Experiment gives LiH2N (I-4) a volume of 8.15 Å³/atom (diffraction). Calculations on LiH2N [#113] with DFT-LDA yield an average volume per atom of 6.6 Å³ per atom. With HSE06+SOC, we obtain for Cd5ZnO6 [#12] an intrinsic σ/τ at 600 K of 0.00063 ×10¹⁸ per Ω m s and an intrinsic σ/τ at 900 K of 0.032 ×10¹⁸ per Ω m s. With r2SCAN+rVV10, we obtain for La4AuTeSe2 [#10] an orbital-resolved DOS at EF for La 5d (eV⁻¹ per La atom) of 1.06, an orbital-resolved DOS at EF for La 4f (eV⁻¹ per La atom) of 0.14, an orbital-resolved DOS at EF for Au 5d (eV⁻¹ per Au atom) of 0.058, an orbital-resolved DOS at EF for Te 5s (eV⁻¹ per Te atom) of 0.003, an orbital-resolved DOS at EF for Te 5p (eV⁻¹ per Te atom) of 0.073 and an orbital-resolved DOS at EF for Se 4p (eV⁻¹ per Se atom) of 0.11. Calculations on Fe-B-Nb metallic glass (26 at.% B and 12 at.% Nb, balance Fe) with r²SCAN (remark: a learned potential made the glass) yield a mass density of 7.42 g/cm³. Calculations on Ti2Sn3S10 [#164] with DFT-LDA (remark: doubtful: the gap is so narrow that the bands may be crossed or inverted) yield a calculated smallest direct gap of 0.257 eV. Calculations on Au5Sb [#12] with r²SCAN yield an optical absorption per unit volume of a small spherical particle in water between 400 and 700 nm of 17 μm²/μm³ and an optical absorption per unit volume of a small spherical particle in water between 700 and 1350 nm of 3.6 μm²/μm³. With r²SCAN, we obtain for Ru2AlSi [Fm-3m] a plasma frequency of 6.68 eV, a Fermi velocity vF (rms) of 7.30 ×10⁵ m/s and an interconnect figure of merit ρλ of 9.29 ×10⁻¹⁶ Ω m². Calculations on Cd2InBi5 [#8] with r2SCAN+rVV10 yield a particle elongation (Gibbs–Wulff construction) of 1.1, a flatness of the crystal's equilibrium form of 1.037, a largest {hkl} Wulff area fraction of 27 %, a weighted surface energy of the Wulff shape of 0.43 J/m^2, an energy of formation for a particle 5 nanometres in size of 0.197 eV atom⁻¹ and a degree of sphericity of the equilibrium crystal habit of 0.94. With r2SCAN shifted to the HSE06 gap, we obtain for NaPtAtO6 [#149] a calculated offset of the absorption onset above the band gap of 0.37 eV, an absorption threshold for vertical transitions at α = 10 μm⁻¹ of 2.25 eV, a linear absorption coefficient (direct transitions, 589 nm) of 0.00 per μm and an ideal solar cell efficiency for a 0.5 μm thick absorber with direct absorption only of 14.5 %. With GGA-PBEsol, we obtain for Ba2Ag2In [#71] (remark: without LO-TO splitting) an ω_max(Γ) of 120 1/cm. With r²SCAN, we obtain for Y2MgHfN [#123] an orbital-resolved DOS at EF for Y 4d (eV⁻¹ per Y atom) of 0.97, an orbital-resolved DOS at EF for Hf 5d (eV⁻¹ per Hf atom) of 1.35 and an orbital-resolved DOS at EF for N 2p (eV⁻¹ per N atom) of 0.063. Calculations on B19 MoIr [#51] with r²SCAN yield a G-modulus of 184 GPa and a Young's modulus E of 465 GPa.